Computed values

Crystal  Space group  System  Functional  Remark  Result  lab value
Tl₃SbS₃  R3m, No. 160  -  r2SCAN+rVV10  -  volume 27.6 Å³ per atom  -
Li₃GaF₆ (lithium hexafluorogallate)  Pna2₁, No. 33  -  DFT-r2SCAN  -  bulk modulus 64 GPa  -
YNi₃B  Imma, No. 74  -  DFT-r2SCAN  -  states at the Fermi level per eV per atom of its element (Y 4d) 0.50; states at the Fermi level per eV per atom of its element (Ni 3d) 0.44; states at the Fermi level per eV per atom of its element (B 2p) 0.33  -
Cd₂Hg₃S₃Se₂  Imm2, No. 44  biaxially strained by -1.2% in the (001) plane  DFT-PBEsol  -  energy relative to the unstrained cell 1.057 meV/atom; mean in-plane stress, positive in tension -0.537 GPa  -
Sr₂ZrMnO₆  Fm3̄m, No. 225  -  HSE06+BSE  not the ground state  binding energy of the lowest direct exciton 1.079 eV  -
C(001) (diamond structure)–Sn(100) interface  -  -  r2SCAN+rVV10  this method failed its lab check  work of separation 2.00 J/m²; work of adhesion (at most twice the metal's surface energy) 1.19 J/m²; contact angle 0 degrees  Sn on C (diamond): work of adhesion = 0.195 J/m² (1173 K, liquid metal, wetting angle)
ordered Cd₀.₂Zn₀.₈O  I4̄m2, No. 119  V_Cd, optimal growth conditions for forming the defect  r2SCAN with HSE06 band edges  further charges may be stable  formation energy with Fermi level at valence band top (charge +2) 3.08 eV; formation energy with Fermi level at valence band top (charge 0) 3.99 eV; formation energy with Fermi level at valence band top (charge -1) 4.78 eV; formation energy with Fermi level at valence band top (charge -2) 5.89 eV  -
Ba₂Hg  I4/mmm, No. 139  -  the RPA on formation and cohesion (on r2SCAN's orbitals)  from solid Hg  formation energy by the RPA -0.40 eV per atom  -
Sr₄LaY₃Te₈  R3̄m, No. 166  -  r2SCAN+rVV10  -  field gradient Vzz (La) 0.05 ×10²¹ V/m²; field gradient's asymmetry (La) 0.00; quadrupole coupling size (La) 0.261 MHz; highest NQR line (La) 0.056 MHz; field gradient Vzz (Y) -0.48 ×10²¹ V/m²; field gradient's asymmetry (Y) 0.69  -
Mg₃IrPt₂In₃  P6̄2m, No. 189  -  DFT-r2SCAN  -  mean Bader basin volume (Mg) 6.1 Å³; mean Bader basin volume (Ir) 26.4 Å³; mean Bader basin volume (Pt) 30.4 Å³; mean Bader basin volume (In) 20.2 Å³  -
Gd₃YV₄O₁₆  C222, No. 21  -  Boltzmann equation in r2SCAN  without scattering by spins  ratio of the best direction's lattice thermal conductivity to the worst's at 300 K by the Boltzmann equation in r2SCAN 1.24; lattice thermal conductivity in its worst direction at 300 K by the Boltzmann equation in r2SCAN 5.95 W/(m K); mean lattice thermal conductivity in r2SCAN at 300 K 6.5 W/(m K)  -
BaBr2F8  I-4  -  DFT-r2SCAN  -  mean electron mass 7.30 electron masses  -
Cu₄O₃  I4₁/amd, No. 141  -  DFT-HSE06  -  calculated least direct gap 2.50 eV  Cu4O3 (paramelaconite, I41/amd): smallest direct gap = 1.37 eV (film, 300 K, UV-Vis-NIR transmission and reflectance)
ZnAl₂O₄(111)/MgAl₂O₄(111), coincidence cell 3  -  -  r2SCAN+rVV10  -  shortest distance across 1.90 Å  -
MgCuAu3  C2/c  -  DFT-r2SCAN  -  energy of formation -0.28 eV per atom  -
V₃S(100)/MgO(100), coincidence cell 2  -  -  r2SCAN+rVV10 with HSE06 band edges  this method failed a lab check: a barrier's change between two metals on one substrate  electron barrier 2.53 eV; hole barrier 4.16 eV  -